triclinic PdTeBrCl (space group #2)
functional: r2SCAN+rVV10
formation energy per atom: -0.5 eV per atom

LaSb (space group P63/mmc)
functional: HSE06
remark: doubtful: it includes the strain energy of another functional's geometry
formation energy per atom: -1.4 eV per atom
lab value: LaSb (Fm-3m): formation enthalpy -261.1 kJ/mol (300 K, direct-reaction isoperibol calorimetry)

tetragonal W2RuAg (space group #123)
functional: r2SCAN
formation energy per atom: 0.5 eV per atom

tetragonal BaCaTe2 (space group #123)
functional: RPA@r2SCAN
formation energy per atom: -1.9 eV per atom

scheelite-type ScVO4 (space group #88)
functional: PBE0
formation energy per atom: -3.0 eV per atom

Sr2YSbO6 (space group Fm-3m)
functional: r2SCAN
formation energy per atom: -2.9 eV per atom

monoclinic Ta5N3 (space group #8)
functional: r2SCAN
formation energy per atom: -1.1 eV per atom

monoclinic NbSe3 (space group #11)
functional: MACE-MPA-0 (machine-learned potential)
remark: doubtful: it includes the strain energy of another functional's geometry
formation energy per atom: -0.6 eV per atom

KCdUCl6 (space group P-31c)
functional: r2SCAN+U
formation energy per atom: -2.0 eV per atom

orthorhombic Ta2Mo2CN3 (space group #25)
functional: PBEsol
formation energy per atom: -0.7 eV per atom

hexagonal Zr3RhIr2Ga3 (space group #189)
functional: r2SCAN
formation energy per atom: -0.9 eV per atom

tetragonal Nb3Si (space group #82)
functional: r2SCAN
formation energy per atom: -0.4 eV per atom

monoclinic Ba8PdAu2 (space group #12)
functional: r2SCAN
formation energy per atom: -0.4 eV per atom

cubic HfTiFeCo (space group #216)
functional: r2SCAN
formation energy per atom: -0.3 eV per atom

rhombohedral Rb3AuS2 (space group #167)
functional: r2SCAN+rVV10
formation energy per atom: -1.1 eV per atom

InGaSb2 (space group R-3m)
functional: PBEsol
formation energy per atom: 0.0 eV per atom

ZrSeS (space group P3m1)
functional: LDA
formation energy per atom: -1.5 eV per atom

rhombohedral SrNi2(PO4)2 (space group #148)
functional: r2SCAN+U
formation energy per atom: -2.4 eV per atom

PrCoB (space group P4/nmm)
functional: r2SCAN+rVV10
formation energy per atom: -0.4 eV per atom

cubic MgHfAu2 (space group #225)
functional: SCAN+rVV10
formation energy per atom: -0.8 eV per atom

tetragonal LaPd4Se2 (space group #136)
functional: r2SCAN
formation energy per atom: -0.8 eV per atom

rhombohedral RbNaGa2Br8 (space group #148)
functional: r2SCAN+rVV10
formation energy per atom: -1.3 eV per atom

trigonal Ga3In2SbN3As3 (space group #157)
functional: MACE-MPA-0 (machine-learned potential)
formation energy per atom: 0.0 eV per atom

rhombohedral NaInS2 (space group #166)
functional: r2SCAN
formation energy per atom: -1.1 eV per atom